At the r²SCAN level, tetragonal NaHgAs (space group P4/nmm) shows a formation energy per atom of -0.25 eV per atom.

At the r²SCAN level, cubic Zr2RuCu (space group Fm-3m) shows a D_calc of 8.29 g/cm3, an energy relative to competing phases of 67 meV atom⁻¹, an E_coh of 5.77 eV per atom and a D(EF) of 0.68 per eV per atom.

According to r²SCAN, orthorhombic NaPdIn4 (space group Pmma) has a formation energy per atom of -0.34 eV per atom.

According to r2SCAN+rVV10, tetragonal Tl2Po2O5 (space group I-4m2) has a formation energy per atom of -0.87 eV per atom.

According to PBE, rhombohedral Eu7O7Br4 (space group R3m) has a maximum local magnetic moment of 6.38 Bohr magnetons, a magnetisation μ0M of 0.97 T and an abs(P(EF)) of 66 %.

At the PBE level, SrIn2S4 (space group Cccm) shows a volume per atom of 26.9 Å³ per atom. As measured, SrIn2S4 (Fddd) has a volume of 25.66 Å³/atom (diffraction).

At the r²SCAN level, L12 Pt3Zn (space group Pm-3m) shows a formation energy per atom of -0.36 eV per atom.

At the WC level, rhombohedral KScO2 (space group R-3m) shows a formation energy per atom of -2.99 eV per atom.

At the r²SCAN level, monoclinic Fe(CN)2 (space group C2/m) shows a maximum local magnetic moment of 3.24 Bohr magnetons and a magnetisation μ0M of 0.00 T.

At the PBE level, a (11-20)-oriented hexagonal YOs3B2 surface (space group P6/mmm) shows a work function Φ of 4.46 eV.

At the r²SCAN level, tetragonal BaPbBr2F2 (space group P4mm) shows a D_calc of 6.29 g/cm3, an energy relative to competing phases of 15 meV atom⁻¹ and an E_coh of 4.18 eV per atom.

According to HSEsol, a sheet of InGaSeTe (two layers, parallel, Te over In) has a calculated lowest direct band-gap energy E_dir of 1.685 eV.

At the LDA level, a (0001)-oriented hexagonal Fe3Ge surface (space group P63/mmc) (film thickness 6.1 Å) shows a total magnetic moment per atom of 1.33 Bohr magnetons per atom.

At the LDA level, tetragonal InBSb2 (space group P-4m2) shows a volume per atom of 24.4 Å³ per atom.

At the r²SCAN level, rhombohedral NaO3Br (space group R3m) shows a CBM effective mass of 0.63 mₑ.

According to PBE, tetragonal BaLa3O4Cl4 (space group P4mm) has a volume per atom of 20.8 Å³ per atom.

According to PBEsol, tetragonal BaO2 (space group I4/mmm) has a CBM effective mass of 0.56 mₑ.

According to r2SCAN+rVV10, Li3BN2 (space group C2/m) (remark: without LO-TO splitting) has a highest-frequency Γ mode without LO–TO splitting of 1727 cm⁻¹.

According to r²SCAN, Na4Al3Ge3O12I (space group P-43n) has a hydrostatic piezoelectric charge coefficient of 0.0 pC/N, a maximum shear piezoelectric coefficient of 8.2 pC/N and a max. thickness-shear k² of 4.2 %.

According to HSE06, trigonal Ge7Si5 (space group P31m) has a calculated minimum vertical gap between the valence and conduction bands of 0.99 eV.

According to PBE, hexagonal Eu(OH)Cl (space group P63mc) has a calculated minimum vertical gap between the valence and conduction bands of 0.22 eV.

At the revPBE level, cubic AuAl2 (space group Fm-3m) (constrained to the AuIn2 lattice) shows a calculated bandgap energy of 0.00 eV.

According to r²SCAN, tetragonal LaPd2Ge2 (space group I4/mmm) has a D(E) averaged from about 0.2 eV below to about 0.2 eV above EF of 0.505 states/eV per atom.

At the r2SCAN+U+rVV10 level, tetragonal Bi2VO5 (space group I4mm) shows a D_calc of 8.24 g/cm3.

According to HSE06, orthorhombic BaAlH5 (space group Pna21) has a calculated minimum vertical gap between the valence and conduction bands of 3.81 eV.

At the PET-OMAD-S (machine-learned potential) level, WNb (space group Pm-3m) (remark: without LO-TO splitting) shows a highest-frequency Γ mode without LO–TO splitting of 234 cm⁻¹.

According to r²SCAN, K2TlClF4 (space group P4/mmm) has a D_calc of 4.61 g/cm3, an energy relative to competing phases of 49 meV atom⁻¹ and an E_coh of 3.42 eV per atom.

According to PBE+D3(BJ), a two-dimensional structure of SnS2 (bilayer, 0° twist, S atop Sn) has an interlayer binding energy of the bilayer of 0.282 J/m².

At the r²SCAN level, chalcopyrite ZnSiP2 (space group I-42d) shows a larger of the average electron and hole effective masses of 0.46 mₑ.

At the r2SCAN+rVV10 level, tetragonal K2AcClF4 (space group P4/mmm) shows a volume per atom of 20.3 Å³ per atom.

According to PBE, rhombohedral Mn3Rh4Bi (space group R-3m) has a volume per atom of 15.4 Å³ per atom.

According to r²SCAN, hexagonal CsRbV2F6 (space group P-6m2) has a total magnetic moment per atom of 0.00 Bohr magnetons per atom.